First-principles data

Within r²SCAN, tetragonal Sn2CoLa4 [I4/mmm] is found to have a density of states at the Fermi level with spin-orbit coupling of 0.48 per eV per atom.

orthorhombic CH3CsN2O [P212121] was studied in r2SCAN+rVV10, where its electric field gradient V_zz at O equals -12.4 ×10²¹ V/m², its asymmetry parameter η of the O EFG tensor equals 0.96, its absolute value of the nuclear quadrupole coupling constant of oxygen equals 7.65 MHz and its highest NQR transition frequency for O equals 2.04 MHz.

Within MACE-MPA-0 (machine-learned potential), substitutional B on the O site (5-fold site) in hexagonal Ir3Ca5O12 [P-62m] (1 in 24) is found to have a substitution energy of 5.19 eV.

Within r²SCAN, Pt7Cu3 [C2/m] is found to have a real part ε_1 of the complex permittivity for 633 nm light of -19 and an absorptive part ε_2 of the complex permittivity for 633 nm light of 23.

Within r2SCAN+SOC, monoclinic NaP2 [C2/m] is found to have a magnitude of the valence-band spin splitting of 0.00 meV, a valence-band spin-splitting coefficient α of 0.00 eV Å, a spin-orbit-induced spin splitting in the conduction band of 0.00 meV and a conduction-band spin-splitting constant α of 0.00 eV Å.

Within SevenNet-l3i5 (machine-learned potential), monoclinic ordered Sr0.25Ca0.75O3 [C2] is found to have an E_f of -1.37 eV atom⁻¹.

NaBe2AlO4 [R-3m] was studied in r²SCAN, where its shear modulus μ equals 133 GPa and its E equals 320 GPa.

Within r2SCAN+rVV10 shifted to the HSE06 gap, tetragonal magnesium gallium selenide (MgGa2Se4) [I-42m] is found to have a theoretical E_onset − E_g of 0.08 eV, a direct absorption onset at α = 10 μm⁻¹ of 3.33 eV, an α at 589 nm (direct transitions only) of 0.00 per μm and a maximum theoretical PV efficiency for a 0.5-micrometer-thick absorber (direct absorption only) of 15.5 %.

Within LDA, tetragonal CuAg2Ta [P4/mmm] is found to have an electronic density of states near the Fermi level (within about 0.2 eV) of 0.552 states/eV per atom and an average band velocity magnitude at E_F of 5.336 10⁵ m/s.

cubic ordered Ga0.875Al0.125P [F-43m] was studied in an optimally tuned hybrid (PBE-based), where its tuned amount of Fock exchange in the short range equals 25.6 % and its spread Ω of the Wannier function used in the optimal tuning equals 3.24 Å².

Li3ScBi2 [P-3m1] was studied in PBEsol, where its E_f equals -0.62 eV atom⁻¹.

Within r2SCAN+rVV10, Rb2GdP2S7 [C2] is found to have an E_f of -1.21 eV atom⁻¹.

Within r2SCAN+rVV10, the TaO2(100)/rhombohedral Al2O3(0001) interface (remark: this method failed a lab check: work of separation) is found to have a work of separation per unit area of 0.797 J/m^2.

Ba2Ag3InGe4 [P-4m2] was studied in r²SCAN, where its mass density equals 7.02 g/cm^3.

Within r²SCAN, YAg2 [I4/mmm] is found to have a closest Ag–Ag contact distance of 3.01 Å and a distance between the nearest yttrium and silver atoms of 3.04 Å.

monoclinic cupric tungstate (CuWO4) [P21/c] was studied in r2SCAN shifted to the HSE06 gap, where its static index of refraction (electronic only) equals 2.61, its ion-clamped dielectric constant equals 6.80, its index of refraction at 589 nm equals 2.91, its optical birefringence (λ → ∞) equals 0.425, its optical birefringence at 589 nm equals 0.587 and its direct absorption onset at α = 1 μm⁻¹ equals 2.31 eV. In the lab, CuWO4 (P-1) shows an electronic permittivity of 4.5 (along c, fit to index dispersion from interference fringes).

Within r2SCAN+SOC, conduction-band electrons in orthorhombic MgSi2B12 [Pnma] is found to have a thermoelectric power at 600 K and a carrier density of 1e+18 cm⁻³ of -611 μV K⁻¹, a thermoelectric power at 600 K and a carrier density of 1e+19 cm⁻³ of -413 μV K⁻¹, a thermoelectric power at 600 K and a carrier density of 1e+20 cm⁻³ of -224 μV K⁻¹ and a thermoelectric power at 600 K and a carrier density of 1e+21 cm⁻³ of -85 μV K⁻¹.

triclinic C12H10Cl2N2Zn [P-1] was studied in r2SCAN+rVV10, where its elastic stiffness constant C24 equals 2.1 GPa, its elastic stiffness constant C25 equals -2.7 GPa, its elastic stiffness constant C26 equals 2.1 GPa, its elastic stiffness constant C34 equals 0.0 GPa, its elastic stiffness constant C35 equals -2.0 GPa and its elastic stiffness constant C36 equals -1.6 GPa.

trigonal HfSc2N3 [P-3m1] (spin-orbit: if heavy) was studied in the bands' velocities (r2SCAN, with PBEsol's spin-orbit correction), where its ħω_p (r2SCAN, incl. any SOC correction) equals 5.35 eV.

orthorhombic SnAg2SeS2 [Cmc21] was studied in r2SCAN+rVV10, where its elastic stiffness constant C44 equals 8.8 GPa, its elastic stiffness constant C55 equals 10.3 GPa and its elastic stiffness constant C66 equals 8.9 GPa.

urea phase IV (CH4N2O) (at 2 GPa) was studied in RS-DDH, where its theoretical smallest direct gap equals 8.955 eV.

Ta2V3Ge [R-3m] was studied in r²SCAN, where its E_f equals -0.27 eV atom⁻¹.

Cd3ZnS2Te2 [Pm] was studied in r²SCAN, where its average electron effective mass equals 0.12 m_0.

Within rVV10, C12H8AuN5O3 [C2] (+1.5% biaxial strain in the (001) plane) (remark: doubtful) is found to have an average electron effective mass of 3.73 m_0.